{"formula": "orthorhombic La2Pt3Si5", "sg": "Ibam", "xc": "r²SCAN", "mean Bader basin volume (La) [Å³]": 20.0, "mean Bader basin volume (Pt) [Å³]": 23.1, "mean Bader basin volume (Si) [Å³]": 14.3}
{"formula": "tetragonal AlGaS4Sr", "sg": "P4/nbm", "case": "Mg substitutional on Al, in the growth that favours it most", "xc": "r²SCAN with HSE06 band edges", "remark": "further charges may be stable", "formation energy with Fermi level at valence band top (charge +1) [eV]": 2.30, "formation energy with Fermi level at valence band top (charge 0) [eV]": 1.68, "formation energy with Fermi level at valence band top (charge -1) [eV]": 2.64}
{"formula": "fcc Zr", "xc": "r²SCAN", "theoretical band gap [eV]": 0.0, "experimental value": "Zr (P63/mmc): band gap = 0 eV (a metal, no gap)"}
{"formula": "monoclinic AgLa2Si", "sg": "P21/m", "xc": "r²SCAN", "states at the Fermi level per eV per atom of its element (La 5d)": 0.83, "states at the Fermi level per eV per atom of its element (La 4f)": 0.074, "states at the Fermi level per eV per atom of its element (Ag 4d)": 0.038, "states at the Fermi level per eV per atom of its element (Si 3p)": 0.25}
{"formula": "RuAsTe", "sg": "P21/c", "case": "neutral Te vacancy, Te-rich", "xc": "r²SCAN+rVV10", "formation energy [eV]": 4.0}
{"formula": "tetragonal ClHYb", "sg": "P4/nmm", "xc": "r²SCAN", "remark": "without LO-TO splitting", "highest zone-center phonon [cm-1]": 1049}
{"formula": "monoclinic K3Se6Sr2U", "sg": "C2/m", "xc": "r²SCAN+rVV10", "band centre from the valence band top (filled shells, Se 4p) [eV]": -1.24}
{"formula": "trigonal H3Lu", "xc": "r²SCAN", "nearest neighbours (Lu–H) [Å]": 2.06, "nearest neighbours (H–H) [Å]": 2.08}
{"formula": "tetragonal Sn2YZn", "sg": "P4/nmm", "xc": "r²SCAN", "theoretical band gap [eV]": 0.0}
{"formula": "monoclinic CuH10C10P2O2I", "sg": "C2", "xc": "r²SCAN+rVV10 and r²SCAN", "elastic constant (C44) [GPa]": 3.4, "elastic constant (C55) [GPa]": 4.5, "elastic constant (C66) [GPa]": 8.8, "elastic constant (C15) [GPa]": -4.8, "elastic constant (C25) [GPa]": -1.1, "elastic constant (C35) [GPa]": -0.7}
{"formula": "orthorhombic BaHLi2Sb", "sg": "Cmcm", "xc": "r²SCAN", "electrons per atom (filled shells, H 1s)": 1.6, "band centre from the valence band top (filled shells, H 1s) [eV]": -3.68}
{"formula": "orthorhombic Ca3La2Si4", "sg": "Pnma", "xc": "r²SCAN", "electrons per atom (filled shells, La 5d)": 2.1, "band centre from the valence band top (filled shells, La 5d) [eV]": -1.99, "electrons per atom (filled shells, La 4f)": 0.2, "band centre from the valence band top (filled shells, La 4f) [eV]": -1.22, "electrons per atom (filled shells, Si 3p)": 3.5, "band centre from the valence band top (filled shells, Si 3p) [eV]": -1.79}
{"formula": "orthorhombic Pd3S", "sg": "Cmcm", "case": "+3% uniaxial strain along [100]", "xc": "HISS", "volume [Å³/atom]": 16}
{"formula": "tetragonal Cs2O4U", "sg": "I4/mmm", "case": "+2.25% biaxial strain in the (001) plane, other dimensions held", "xc": "GGA-PBEsol", "energy relative to the unstrained cell [meV/atom]": 9.809, "mean in-plane stress, positive in tension [GPa]": 3.246}
{"formula": "tetragonal CoFeMn6Ni4", "sg": "I4/mmm", "xc": "MEAM (force field)", "highest zone-centre vibration of the computed cell [cm⁻¹]": 301.2, "energy of mixing from Mn3FeNi2 and Mn3CoNi2 in the P4/mmm structure [meV/atom]": -2.362}
{"formula": "tetragonal Fe6IrPt", "sg": "P4/mmm", "xc": "r²SCAN", "absorption of a small sphere in water (400 to 700 nm) [μm²/μm³]": 15, "absorption of a small sphere in water (700 to 1350 nm) [μm²/μm³]": 5.1}